According to HSE06, LiMnCr₂F₈ [Cmm2] has a calculated minimum direct energy gap of 2.88 eV. At the r2SCAN+U level, Y₂NiTiO₆ [P2₁/c] shows a calculated minimum direct energy gap of 3.38 eV. At the r²SCAN level, LaIn2Ga [P4/mmm] shows a ratio of absorption cross-section to particle volume for a small sphere suspended in water at wavelengths of 400 to 700 nm of 15 μm²/μm³ and a ratio of absorption cross-section to particle volume for a small sphere suspended in water at wavelengths of 700 to 1350 nm of 3.4 μm²/μm³. At the r²SCAN level, NaAu₃Ge [Pa-3] shows a Drude plasma energy ħΩ_p of 0.91 eV, an rms Fermi velocity ⟨v_F²⟩^(1/2) of 2.71 ×10⁵ m/s and a figure of merit ρ0λ of 178 ×10⁻¹⁶ Ω m². At the r2SCAN+rVV10 with HSE06 band edges level, P4/nmm PrOCl(001) on Pn-3m SiC2N4(100) (remark: 4f levels left out) shows an Ev(PrOCl) - Ev(SiC₂N₄) of -0.649 eV and an Ec(PrOCl) - Ec(SiC₂N₄) of -0.320 eV. At the r2SCAN + spin-orbit coupling level, holes in Ca₆Si₂O [Fm-3m] (remark: The undoped crystal's own electrons and holes change the coefficient by 10 μV/K or more up to 10¹⁹ per cm³ at 600 K and up to 10²⁰ at 900 K, and the second set's often at heavier doping and lower temperature too. Those values, of which some even have their sign reversed, hang on the gap, and on giving electrons and holes the same relaxation time. r2SCAN usually makes a gap too narrow. HSE06 gives these bands a gap of 0.73 eV) shows a Seebeck coefficient at 600 K and a carrier concentration of 1e+18 cm⁻³ of -290 μV/K, a Seebeck coefficient at 600 K and a carrier concentration of 1e+19 cm⁻³ of 222 μV/K, a Seebeck coefficient at 600 K and a carrier concentration of 1e+20 cm⁻³ of 389 μV/K and a Seebeck coefficient at 600 K and a carrier concentration of 1e+21 cm⁻³ of 195 μV/K. At the r2SCAN+rVV10 level, AgInBi [Immm] shows a Drude plasma energy ħΩ_p of 6.70 eV, an rms Fermi velocity ⟨v_F²⟩^(1/2) of 10.2 ×10⁵ m/s, a figure of merit ρ0λ of 11.9 ×10⁻¹⁶ Ω m², an ωp,min of 5.68 eV, an ωp,max of 7.63 eV and a product of bulk resistivity and mean free path (ρ0λ) along the optimal axis of 9.30 ×10⁻¹⁶ Ω m². According to r²SCAN, YNi₃Ga₂ [Cmmm] has a lightness in the CIE L*a*b* color space of 79, an a* value of 0.00, a b* (CIELAB color) of 10 and a CIE 1976 a,b chroma of 10. Measurements on NiO (Fm-3m) find a shear modulus of 84 GPa (298 K, fully dense), a Young's modulus of 231.9 GPa (single crystal, 298 K), a Poisson's ratio of 0.28 (single crystal, 298 K), a C11 of 270 GPa and a C12 of 125 GPa (NaCl-type, 296 K). At the optB88-vdW level, nickelous oxide (NiO) [Fm-3m] shows a shear modulus (isotropic average) of 79.6 GPa, an isotropic modulus of elasticity E of 211 GPa, an isotropic Poisson ratio ν of 0.325, an elastic constant C11 of 357 GPa, an elastic constant C12 of 122 GPa and an elastic constant C13 of 122 GPa. At the GGA-PBEsol level, Pd₂PtAu [P4/mmm] shows a density of states N(E) averaged over approximately EF ± 0.2 eV of 1.570 states/eV per atom and an average Fermi velocity of 2.677 10⁵ m/s. According to GGA-PBEsol, a neutral Cu monovacancy (VCu) (next to 9 Cu and 4 Pt) in PtAgCu₃ [I4mm] (45-atom cell) has a density of states N(E) averaged over approximately EF ± 0.4 eV of 0.394 states/eV per atom. At the r2SCAN with HSE06 band edges level, strontium nitride fluoride (Sr₂NF) [Fd-3m] shows a p-type limit of EF − EV of 0.90 eV and an n-type doping limit below the CBM of 0.58 eV. At the r²SCAN level, BaAg₄In₂ [I4/mcm] shows a product of resistivity and electron mean free path along the least favourable axis of 20.5 ×10⁻¹⁶ Ω m². At the r2SCAN and r2SCAN+rVV10 level, BaSr₂Te₃ [P-3m1] shows a high-frequency dielectric constant of 5.40, a phonon contribution to the static permittivity of 5.15, a refractive index of 2.32, a linear birefringence of 0.004, a sub-bandgap reflectance of 0.159 and an electronic part of the polarisability (αel) of 33.2 Å³ per formula unit. According to HSE06, cubic sodium tetraselenoantimonate has a calculated energy gap of 1.83 eV. At the r²SCAN level, Mg₂Pd₃Hg [Cmmm] shows a product of resistivity and electron mean free path along the least favourable axis of 17.9 ×10⁻¹⁶ Ω m².